First-principles data

- Tc2Br8F (P-1): r2SCAN+rVV10 net magnetic moment μ 0.45 μB/atom
- Mn2O3F (Amm2): r2SCAN+U stiffness coefficient c11 405 GPa, stiffness coefficient c12 128 GPa, stiffness coefficient c13 90.5 GPa, stiffness coefficient c22 495 GPa, stiffness coefficient c23 30.5 GPa, stiffness coefficient c33 133 GPa
- Li3ScBr6 (C2, monoclinic): r2SCAN+rVV10 computed E_gap 3.57 eV
- MgSc2Se4 (Cmcm, orthorhombic): HSE06 computed E_gap 1.26 eV; vs experiment: MgSc2Se4 (Fd-3m): optical gap 2.3 eV (a weak edge, below a stronger one near 2.8 eV, at 295 K, from a Tauc plot of absorption, on a powder)
- CuInZrS3 (Cmcm, orthorhombic): HSE06 with spin–orbit coupling Seebeck coefficient Sa of the undoped material at 600 K -710 μV/K, Seebeck coefficient Sa of the undoped material at 900 K -483 μV/K, intrinsic Sbb(600 K) 978 μV/K, intrinsic Sbb(900 K) 698 μV/K, intrinsic Scc(600 K) 856 μV/K, intrinsic Scc(900 K) 634 μV/K
- Na2N (Imm2, orthorhombic): rev-vdW-DF2 V/N 24.6 A^3/atom
- K2Ni3F8 (C2/m): r2SCAN+U single-axis rms displacement u_rms (K, 0 K) 0.059 angstrom, single-axis rms displacement u_rms (Ni, 0 K) 0.043 angstrom, single-axis rms displacement u_rms (F, 0 K) 0.063 angstrom
- VH2Cl6 (C2, monoclinic): r2SCAN+U+rVV10 ΔE_hull 12 meV/atom, D_calc 2.07 g/cm^3
- Cu3GaTe4 (Pmn21): Boltzmann equation in r2SCAN+rVV10 coherence fraction κC/(κP + κC) at 300 K from r2SCAN BTE calculations 1.36 %, average relative linewidth ⟨Γ/ω⟩ at 300 K from the r2SCAN phonon Boltzmann equation 1.12 %
- Ba3Ge6O9N4 (P3, trigonal), holes: HSE06 with spin–orbit coupling (remark: The holes are so heavy that they may hop rather than move in bands, which the calculation assumes) maximum power factor per unit relaxation time (PF/τ) at 300 K 5.8 ×10¹⁰ W/(m K² s), maximum power factor per unit relaxation time (PF/τ) at 600 K 4.6 ×10¹⁰ W/(m K² s), maximum power factor per unit relaxation time (PF/τ) at 900 K 3.7 ×10¹⁰ W/(m K² s)
- CsSnPBr6 (P312, trigonal): PET-OMat-S (machine-learned potential) GH 2.34 GPa, polycrystalline Young's modulus (Hill) 6.54 GPa, C11 17.41 GPa, C12 14.39 GPa, C13 7.30 GPa, C33 10.07 GPa
- hexagonal Ti2InN (0001)/fcc Cu (110), lattice match 4: r2SCAN+rVV10 work of separation 4.12 J/m^2, shortest interfacial contact distance 2.47 angstrom, contact potential across the interface 0.251 eV
- GeP (R-3m, rhombohedral), 2D form, 1L: HISS computed Eg^dir 3.314 eV; vs experiment: bulk GeP (C2/m): band gap 0.9 eV
- NbCoNiRu (Pmmm, orthorhombic): r2SCAN stiffness coefficient c11 298 GPa, stiffness coefficient c12 206 GPa, stiffness coefficient c13 151 GPa, stiffness coefficient c22 358 GPa, stiffness coefficient c23 182 GPa, stiffness coefficient c33 321 GPa
- CsRbPdF4 (Pmmm): r2SCAN F 2p electron count per atom (filled states) 5.7, occupied F 2p band centre relative to the VBM -3.68 eV
- ZrIrAl (Pnma, orthorhombic): r2SCAN bulk elastic modulus 170 GPa